Table 1. Atomic electron affinity of some elements
Element	EA (kJ/mol)
Nb	89
Pd	54